{"formula": "monoclinic C7H5P", "sg": "Pc, No. 7", "case": "+0.5% uniaxial strain along [010]", "xc": "r2SCAN+D3(BJ)", "remark": "doubtful", "orientationally averaged effective hole mass (harmonic average) [m_0]": 2.558}
{"formula": "Sn2Si2Ge", "sg": "Cm", "xc": "r2SCAN", "remark": "doubtful: the gap is so narrow that the bands may be inverted", "orientationally averaged effective hole mass (harmonic average) [m_0]": 0.088}
{"formula": "rhombohedral Al5PSb4", "sg": "R3m, No. 160", "xc": "N12", "orientationally averaged effective hole mass (harmonic average) [m_0]": 0.198}
{"formula": "Au2AlBSe4", "sg": "I-4", "xc": "r2SCAN", "remark": "doubtful", "orientationally averaged effective hole mass (harmonic average) [m_0]": 0.713}
{"formula": "montroydite (HgO)", "sg": "Pnma", "case": "-2.4% biaxial strain in the (010) plane", "xc": "LDA", "remark": "doubtful: it relaxed to a cell whose proportions differ from the given one's by over 8%", "orientationally averaged effective hole mass (harmonic average) [m_0]": 0.678, "elastic strain energy [meV atom⁻¹]": 11.81, "average in-plane stress (tensile positive) [GPa]": -5.983}
{"formula": "tetragonal Mg5STe4", "sg": "I-4m2, No. 119", "xc": "LAK", "orientationally averaged effective hole mass (harmonic average) [m_0]": 0.558}
{"formula": "rhombohedral Zn4HgS5", "sg": "R3m, No. 160", "xc": "PBEsol", "orientationally averaged effective hole mass (harmonic average) [m_0]": 0.438, "Hill-averaged shear modulus GH [GPa]": 29.10, "polycrystalline Young's modulus (Hill) [GPa]": 77.14, "elastic modulus C11 [GPa]": 116.0, "elastic modulus C12 [GPa]": 51.04}
{"formula": "AuGeTaO5", "sg": "C2/c", "xc": "r2SCAN+D3(BJ)-ATM", "orientationally averaged effective hole mass (harmonic average) [m_0]": 3.640}
{"formula": "rhombohedral CsGaC2S6", "sg": "R-3, No. 148", "xc": "PBEsol", "orientationally averaged effective hole mass (harmonic average) [m_0]": 1.126, "Hill-averaged shear modulus GH [GPa]": 11.69, "polycrystalline Young's modulus (Hill) [GPa]": 30.57, "elastic modulus C11 [GPa]": 60.10, "elastic modulus C12 [GPa]": 12.15}
{"formula": "orthorhombic Ba2Sr2Se3Te", "sg": "Pmmm, No. 47", "xc": "PBEsol", "orientationally averaged effective hole mass (harmonic average) [m_0]": 0.383}
{"formula": "tetragonal Li5CuO2Te", "sg": "P4/mmm, No. 123", "xc": "r2SCAN", "remark": "doubtful", "orientationally averaged effective hole mass (harmonic average) [m_0]": 0.458}
{"formula": "triclinic ZnInGaSe3Te", "sg": "P1, No. 1", "case": "-2.4% uniaxial strain along [100]", "xc": "r2SCAN", "orientationally averaged effective hole mass (harmonic average) [m_0]": 0.310, "elastic strain energy [meV atom⁻¹]": 1.794, "uniaxial tensile stress (negative in compression) [GPa]": -0.808}
{"formula": "LaYSe4", "sg": "C2/m", "xc": "HSE06", "remark": "doubtful", "orientationally averaged effective hole mass (harmonic average) [m_0]": 0.940}
{"formula": "rhombohedral AgSnCl3", "sg": "R-3, No. 148", "xc": "r2SCAN+rVV10", "orientationally averaged effective hole mass (harmonic average) [m_0]": 1.629}
{"formula": "AuGaSnS4", "sg": "I-4", "xc": "r2SCAN", "orientationally averaged effective hole mass (harmonic average) [m_0]": 0.431}
{"formula": "K2ZnCdF6", "sg": "P4/mmm", "case": "1 + 1 superlattice", "xc": "PBEsol", "remark": "doubtful", "orientationally averaged effective hole mass (harmonic average) [m_0]": 0.875}
{"formula": "tetragonal Ta4Fe2NiPdSn4", "sg": "I-4, No. 82", "xc": "PBEsol", "orientationally averaged effective hole mass (harmonic average) [m_0]": 1.310, "Hill-averaged shear modulus GH [GPa]": 81.24, "polycrystalline Young's modulus (Hill) [GPa]": 210.9, "elastic modulus C11 [GPa]": 290.9, "elastic modulus C12 [GPa]": 115.0}
{"formula": "orthorhombic C2N2S2Se", "sg": "Pnma, No. 62", "case": "+2.4% biaxial strain in the (001) plane", "xc": "r2SCAN+D3(BJ)-ATM", "orientationally averaged effective hole mass (harmonic average) [m_0]": 2.471, "elastic strain energy [meV atom⁻¹]": 1.163, "average in-plane stress (tensile positive) [GPa]": 0.405}
{"formula": "wurtzite MgSe", "sg": "P63mc", "case": "-0.75% uniaxial strain along [11-20]", "xc": "GLLB-SC", "orientationally averaged effective hole mass (harmonic average) [m_0]": 0.693}
{"formula": "cubic double perovskite Ba2YNbO6", "case": "+0.5% uniaxial strain along [111]", "xc": "PBEsol", "remark": "doubtful", "orientationally averaged effective hole mass (harmonic average) [m_0]": 1.397}
{"formula": "monoclinic Cs3Au2I", "sg": "C2/m, No. 12", "case": "C2/m order", "xc": "PBEsol", "remark": "doubtful", "orientationally averaged effective hole mass (harmonic average) [m_0]": 1.401}
{"formula": "ZrS3", "sg": "Cmcm", "case": "+0.5% uniaxial strain along [001]", "xc": "EV93", "orientationally averaged effective hole mass (harmonic average) [m_0]": 1.099, "experimental value": "unstrained ZrS3 (P21/m): hole mass = 0.49 m_e (along a, nano-ARPES)"}
{"formula": "rhombohedral AuGeAs", "sg": "R3m, No. 160", "xc": "HLE16", "orientationally averaged effective hole mass (harmonic average) [m_0]": 0.150}
{"formula": "rock-salt NaBr", "case": "-2% uniaxial strain along [110]", "xc": "rSCAN", "orientationally averaged effective hole mass (harmonic average) [m_0]": 1.045}
{"formula": "tetragonal MgAl2Se4", "sg": "P-42m, No. 111", "xc": "HSE06", "remark": "doubtful", "orientationally averaged effective hole mass (harmonic average) [m_0]": 0.843}
{"formula": "tetragonal Zn5Al2S8", "sg": "I-4m2, No. 119", "xc": "r2SCAN", "orientationally averaged effective hole mass (harmonic average) [m_0]": 0.675}
{"formula": "monoclinic C6H6BFO2", "sg": "P2_1/c, No. 14", "case": "+2% biaxial strain in the (010) plane", "xc": "rVV10", "remark": "doubtful: two programs disagree under rVV10", "orientationally averaged effective hole mass (harmonic average) [m_0]": 3.885}
{"formula": "triclinic C6H4BrNO2", "sg": "P1, No. 1", "case": "at 2 GPa", "xc": "GLLB-SC", "remark": "doubtful", "orientationally averaged effective hole mass (harmonic average) [m_0]": 2.330}
{"formula": "tetragonal AgMg2GaTe4", "sg": "I-42m, No. 121", "xc": "optPBE-vdW", "orientationally averaged effective hole mass (harmonic average) [m_0]": 0.307}
{"formula": "SrAg2S2", "sg": "I41/amd", "case": "+1.5% uniaxial strain along [100], other dimensions held", "xc": "r2SCAN", "orientationally averaged effective hole mass (harmonic average) [m_0]": 0.527, "elastic strain energy [meV atom⁻¹]": 0.947, "uniaxial tensile stress (negative in compression) [GPa]": 0.938}
{"formula": "monoclinic Ba2SrPbS4", "sg": "P2/m, No. 10", "xc": "PBEsol", "remark": "doubtful", "orientationally averaged effective hole mass (harmonic average) [m_0]": 0.554}
{"formula": "tetragonal SrSe3", "sg": "P-42_1m, No. 113", "xc": "WC", "remark": "doubtful", "orientationally averaged effective hole mass (harmonic average) [m_0]": 0.908}